Tb2Tl in Pmmn; r²SCAN; PDOS(E$_{F}$) of terbium 5d orbitals per eV per atom of Tb 0.55; PDOS(E$_{F}$) of thallium 6s orbitals per eV per atom of Tl 0.007; PDOS(E$_{F}$) of thallium 6p orbitals per eV per atom of Tl 0.18
MnCrV$_{4}$O$_{12}$ in P1, triclinic; r2SCAN+U; heat of formation -2.32 eV/atom
Ac$_{2}$IrTe in R-3m, rhombohedral; r2SCAN+rVV10; CIE 1976 lightness 65; CIELAB red-green coordinate a* 8; b* -7; metric chroma C*$_{ab}$ 11
Ni$_{7}$GaAs$_{2}$ in I4/mmm, tetragonal; MACE-MPA-0 (machine-learned potential); bulk modulus B 165 GPa
Ba$_{2}$Pt$_{5}$Si$_{4}$ in C2/m, monoclinic; r²SCAN; principal component of the electric field gradient at the barium site 9.93 ×10²¹ V/m²; η of the EFG at Ba 0.31; Ba quadrupolar coupling constant C$_{Q}$ (absolute value) 56.7 MHz; highest Ba NQR frequency 28.8 MHz
Rb$_{2}$NaCeF$_{6}$ in I4/m, tetragonal; r2SCAN+U shifted to the HSE06 gap; E$_{onset}$ (direct absorption, α = 1/μm) 5.61 eV; computed E$_{onset}$ − E$_{g}$ 1.54 eV; E$_{onset}$ (direct absorption, α = 10/μm) 5.67 eV; direct-transition absorption coefficient α(589 nm) 0.00 per μm; theoretical maximum power conversion efficiency of a 0.5 μm thick solar cell from direct absorption 0.0 %
Ga4PAs2Sb in P-42m; DFT-LDA; lowest q = 0 optical phonon frequency ν$_{opt}$ (minus sign if imaginary) 66.88 1/cm
rhombohedral lanthanum orthoferrite in R-3c, rhombohedral; r2SCAN+U; electron effective mass m* 17.00 mₑ
LaCeVN$_{4}$ in Cmcm, orthorhombic; r²SCAN; small-sphere absorption in water over the 400–700 nm range 12 μm²/μm³; small-sphere absorption in water over the 700–1350 nm range 3.3 μm²/μm³
Pt$_{4}$Cu$_{2}$InGa in P4/mmm, tetragonal, same cell size and shape as Pt$_{4}$Ag$_{2}$InGa; r²SCAN; mean nearest-neighbour distance 2.758 Å; average distance from the Cu site to its 12 nearest neighbors 2.834 Å
Na$_{3}$Hg$_{2}$F$_{8}$ in C2/m, monoclinic; r²SCAN; magnetization M 0.08 μ_B/atom
ordered inverse spinel magnesium gallate in P4$_{1}$22, tetragonal, holes; r2SCAN + SOC; S (900 K, doping 1e+18 cm⁻³) 867 μV K⁻¹; S (900 K, doping 1e+19 cm⁻³) 668 μV K⁻¹; S (900 K, doping 1e+20 cm⁻³) 470 μV K⁻¹; S (900 K, doping 1e+21 cm⁻³) 276 μV K⁻¹
HgBe$_{2}$SSe$_{2}$ in P3m1, trigonal; r²SCAN; lowest q = 0 optical phonon frequency ν$_{opt}$ (minus sign if imaginary) 32.06 1/cm
Ba$_{3}$B$_{2}$ in C2/m, monoclinic; r²SCAN; crystallographic density D$_{x}$ 3.66 g/cm3; E$_{coh}$ 3.86 eV/atom; electronic DOS g(E$_{F}$) 0.39 per eV per atom
Y$_{5}$RhGa$_{2}$ in Pbam, orthorhombic; r²SCAN; ε$_{1}$ at 633 nm -2.0; imaginary permittivity ε″ at 633 nm 19
Pnma LaCrO3(001) on R3m BaTiO3(11-20), fit 2; r2SCAN+rVV10 with HSE06 band edges; valence-band edge of LaCrO$_{3}$ above that of BaTiO$_{3}$ 0.969 eV; conduction-band edge of LaCrO$_{3}$ above that of BaTiO$_{3}$ 1.71 eV
HfMo$_{2}$ in Fd-3m, cubic; r²SCAN; wavenumber shift per unit pressure of the highest-lying mode 3.4 cm-1/GPa; Grüneisen parameter γ$_{i}$ of the highest-wavenumber mode 2.09; lowest mode gamma of vibrations at 50 cm-1 or higher 0.27; bulk modulus of elasticity 205 GPa
delafossite silver gallium oxide in R-3m, rhombohedral, temperature: 300, carriers: electrons, doping: 19; r²SCAN; longitudinal elastic constant c$_{l}$ (input to AMSET) 226 GPa
ordered Mg$_{0.2}$Zn$_{0.8}$Te in P3m1, trigonal; r²SCAN; r2SCAN electronic dielectric constant 7.07
IrZn2 in Cmcm; r²SCAN; N(E$_{F}$) with SOC 0.22 per eV per atom; binding energy per atom relative to free atoms (SOC included) 3.38 eV/atom
zinc-blende CdSe in F-43m; LAK; volume 30.2 A^3/atom [measured: CdSe (P63mc): volume 28.05 Å³/atom (diffraction)]
K$_{2}$Na$_{3}$LiNi$_{2}$O$_{4}$ in C222, orthorhombic; r²SCAN; heat of formation -1.25 eV/atom
ZnSe in R3m; r²SCAN; elastic shear modulus 29.9 GPa; modulus of elasticity 77.9 GPa; ν 0.30; crystallographic density D$_{x}$ 5.27 g/cm3; bulk modulus (K) 65.1 GPa; universal anisotropy 0.24 [measured: ZnSe (F-43m): shear modulus 29.1 GPa, Young's modulus 70.3 GPa (polycrystal, CVD material), density 5.26 g/cm³ (theoretical density), bulk modulus 62.5 GPa; ZnSe (zinc blende, F-43m): Poisson's ratio 0.28]
LaCr3As3 in P21/m; HSE06+D3; computed electronic band gap 0.00 eV
Dy5As4S in I4/m; r²SCAN; volume 23.7 A^3/atom
Ti$_{2}$Nb$_{3}$B$_{6}$ in Cmmm, orthorhombic; r²SCAN (remark: metallic, and in good metals electrons carry most of the heat); electronic contribution to the thermal conductivity (WF law, PBEsol, 300 K) 65 W/m-K; Pugh's ratio B/G 1.19; longitudinal speed of sound 9.32 km/s; v$_{t}$ 5.87 km/s; Debye sound velocity v$_{D}$ 6.46 km/s; Debye temperature (Θ$_{D}$) 879 K; κ$_{L}$,min 2.4 W/m-K
NiGeF6 in P-31c; r2SCAN+U; electron effective mass in the ab plane 10 mₑ; electron effective mass along c 21 mₑ
HfSn$_{3}$S$_{7}$Se in R3m, rhombohedral; MACE-MPA-0 (machine-learned potential); volume 24.5 A^3/atom
KTlCr$_{2}$O$_{8}$ in P-3, trigonal; HSE; computed electronic band gap 3.45 eV
CsRbYb$_{2}$P$_{2}$ in P4mm, tetragonal; r2SCAN+rVV10; volume 32.5 A^3/atom
ScTaAl2 in P4/mmm; r²SCAN; ρλ product along the least favorable axis 42.5 ×10⁻¹⁶ Ω m²
Ti4O7 in P1; r2SCAN+U shifted to the HSE06 gap; computed E$_{onset}$ − E$_{g}$ 0.08 eV; E$_{onset}$ (direct absorption, α = 10/μm) 1.43 eV; direct-transition absorption coefficient α(589 nm) 19 per μm; theoretical maximum power conversion efficiency of a 0.5 μm thick solar cell from direct absorption 30.2 %